mercury(II) selenide in No. 176
functional: r2SCAN+rVV10
theoretical density: 6.71 g/cm³
measured: HgSe (F-43m): density = 8.26 g/cm³ (298 K)

Zn3InGaO6 in No. 160, for T = 600 K
functional: r2SCAN meta-GGA
median mean free path of heat carriers: 49 nm
median phonon group velocity (heat-carrying modes): 2.8 km s⁻¹
median τ of heat-carrying phonons: 15 ps

cubic LuMg (100) on tetragonal Cu2ZnGeSe4 (001)
functional: r2SCAN+rVV10
shortest interatomic distance across the interface: 2.66 angstrom
interface dipole: -1.45 eV

Hf3GeO8 in No. 215, hole carriers
functional: r2SCAN + spin-orbit coupling
remark: The holes are so heavy that they may hop rather than move in bands, which the calculation assumes
(PF/τ)_max (300 K): 37 ×10¹⁰ W/(m K² s)
(PF/τ)_max (600 K): 47 ×10¹⁰ W/(m K² s)
(PF/τ)_max (900 K): 50 ×10¹⁰ W/(m K² s)

lithium orthoantimonate in No. 13
functional: r2SCAN meta-GGA
C11: 169 GPa
C12: 54.5 GPa
C13: 35.1 GPa
C22: 181 GPa
C23: 48.9 GPa
C33: 263 GPa

Sr2GeSe4 in No. 40, -2.25% biaxial strain parallel to (001)
functional: GGA-PBEsol
average volume per atom: 27.4 A^3/atom
measured: unstrained Sr2GeSe4 (Ama2): volume = 28.70 Å³/atom (diffraction)

NaScAs2O7 in C2, Sn substituting for As, 10% Sn
functional: r2SCAN meta-GGA
net spin magnetic moment per cell: 1 Bohr magnetons
maximum site-projected spin moment: 0.743 Bohr magnetons

aluminium monoselenide in No. 187, for T = 600 K
functional: r2SCAN+rVV10
median mean free path of heat carriers: 47 nm
median phonon group velocity (heat-carrying modes): 2.4 km s⁻¹
median τ of heat-carrying phonons: 17 ps

SrPtO3 in No. 182
functional: TASK
remark: doubtful
effective mass of electrons: 2.42 m0

PbRu2O6 in No. 162
functional: SevenNet-l3i5 (machine-learned potential)
lowest q = 0 optical phonon frequency ν_opt (minus sign if imaginary): 73.38 cm^-1

FePtAl in No. 63
functional: r2SCAN meta-GGA
width of the energy range where the principal components of Re ε differ in sign: 0.00 eV
mean imaginary part of the interband dielectric function from 800 to 2500 nm: 28

In2Ga2S3Se in No. 160, +2% biaxial strain parallel to (0001)
functional: r2SCAN+D3(BJ)
strain energy E_s: 6.593 meV atom⁻¹
mean in-plane normal stress in the tension-positive convention: 2.066 GPa